{"compound": "rhombohedral CaHgO2", "space_group": "#166", "method": "PBE", "density [g/cm³]": 6.32, "cohesive energy [eV/atom]": 3.85}
{"compound": "hexagonal Ge2MoSe2F4", "space_group": "#187", "method": "rev-vdW-DF2", "density [g/cm³]": 4.78, "energy above competing phases [meV/atom]": 203}
{"compound": "Zn2Te3O8", "space_group": "C2/c", "method": "r2SCAN", "volume [Å³/atom]": 14.8, "lab value": "volume = 14.82 Å³/atom (diffraction)"}
{"compound": "trigonal TiTa2V6", "space_group": "#164", "method": "PBE", "density [g/cm³]": 8.78, "energy above competing phases [meV/atom]": 33, "cohesive energy [eV/atom]": 6.02, "states at Fermi level [per eV per atom]": 2.02}
{"compound": "rutile ZnF2", "space_group": "P42/mnm", "system": "at 16 GPa", "method": "PBEsol", "lowest optical phonon at the zone centre (negative if imaginary) [cm⁻¹]": -104.2}
{"compound": "cubic Na4I3F", "space_group": "#221", "method": "LDA", "formation energy [eV/atom]": -1.66}
{"compound": "tetragonal CrAlP2", "space_group": "#122", "method": "r2SCAN", "density [g/cm³]": 2.88, "energy above competing phases [meV/atom]": 311, "cohesive energy [eV/atom]": 3.81, "states at Fermi level [per eV per atom]": 0.34}
{"compound": "monoclinic Zn2GaTe3I", "space_group": "#8", "method": "r2SCAN", "formation energy [eV/atom]": -0.54}
{"compound": "antifluorite Na2S", "system": "under 4 GPa pressure", "method": "B3LYP", "calculated band gap [eV]": 4.41}
{"compound": "monoclinic As4P3I3", "space_group": "#8", "system": "isolated sheet, thickness of 4 layers", "method": "PBE+D3(BJ)", "remark": "doubtful: the k-mesh, or the interpolation on it, may be too coarse", "work function [eV]": 5.18}
{"compound": "tetragonal ZrMn2Si2", "space_group": "#139", "method": "r2SCAN", "calculated band gap [eV]": 0.00}
{"compound": "tetragonal TiSiC2", "space_group": "#115", "system": "(110)-plane biaxial strain: -2%", "method": "PBEsol", "strain normal to the (110) plane [%]": 2.664}
{"compound": "tetragonal HgGa2Te4", "space_group": "#82", "system": "using the HgIn2Te4 cell parameters", "method": "HSE06@PBE", "calculated smallest direct gap [eV]": 1.228}
{"compound": "orthorhombic LiCoGe2", "space_group": "#63", "method": "r2SCAN", "density [g/cm³]": 6.16, "energy above competing phases [meV/atom]": 68, "cohesive energy [eV/atom]": 3.65, "states at Fermi level [per eV per atom]": 0.43}
{"compound": "tetragonal ordered PdIn0.8Ga0.2", "space_group": "#123", "system": "wavelength: 800, thickness: 10", "method": "r2SCAN", "yellowness b*": 4, "chroma C*": 5, "share of sunlight that a flat surface absorbs [%]": 30, "transmittance of daylight through a film 10 nm thick [%]": 44, "width of the hyperbolic range of photon energy [eV]": 0.00, "contrast of the reflectance between polarisations at 800 nm [points]": 2}
{"compound": "Cu2InGaO4", "space_group": "P-3m1", "method": "MACE-MPA-0 (machine-learned potential)", "shear modulus (Hill average) [GPa]": 43.81, "Young's modulus (Hill average) [GPa]": 118.1, "elastic constant C11 [GPa]": 176.9, "elastic constant C12 [GPa]": 83.61, "elastic constant C13 [GPa]": 87.24, "elastic constant C33 [GPa]": 336.9}
{"compound": "tetragonal NiRh", "space_group": "#141", "method": "PBE", "magnetic moment [μB/atom]": 0.00}
{"compound": "orthorhombic SnSe", "space_group": "#40", "method": "r2SCAN+rVV10", "density [g/cm³]": 6.09, "cohesive energy [eV/atom]": 3.55, "lab value": "SnSe (Pnma): cohesive energy = 619 kJ/mol (heats of formation); SnSe (orthorhombic, Pnma): density = 6.18 g/cm³"}
{"compound": "Mn2V2O7", "space_group": "C2/m", "system": "(010) surface, 8.5 Å film", "method": "LDA", "surface electron affinity [eV]": 4.93, "lab value": "Mn2V2O7 (phase not stated): surface electron affinity = 3.9 eV (intrinsically n-doped film, UPS and optical gap)"}
{"compound": "monoclinic MgAl2H8", "space_group": "#12", "method": "r2SCAN+rVV10", "magnetic moment [μB/atom]": 0.00}
{"compound": "TiWC2", "space_group": "R-3m", "method": "r2SCAN", "calculated band gap [eV]": 0.00}
{"compound": "zinc-blende CuI", "method": "r2SCAN+rVV10", "density [g/cm³]": 5.91, "energy above competing phases [meV/atom]": 26, "cohesive energy [eV/atom]": 2.96, "lab value": "density = 5.63 g/cm³ (marshite), cohesive energy = 123 kcal/mol, or 2.67 eV per atom (four-coordinate structure)"}
{"compound": "orthorhombic CrRe3B2", "space_group": "#42", "method": "r2SCAN", "shear modulus [GPa]": 172, "Young's modulus [GPa]": 443}
{"compound": "cubic Cr", "space_group": "#229", "system": "under 4 GPa pressure", "method": "PET-OMAD-S (machine-learned potential)", "longitudinal speed of sound in a polycrystal [km/s]": 7.076, "transverse speed of sound in a polycrystal [km/s]": 3.524, "elastic Debye temperature [K]": 530.5, "lab value": "Cr (Im-3m) at ambient pressure: longitudinal speed of sound = 6.6 km/s (ultrasonic), transverse speed of sound = 4.005 km/s (polycrystal, 293 K), Debye temperature = 630 K (low-temperature value)"}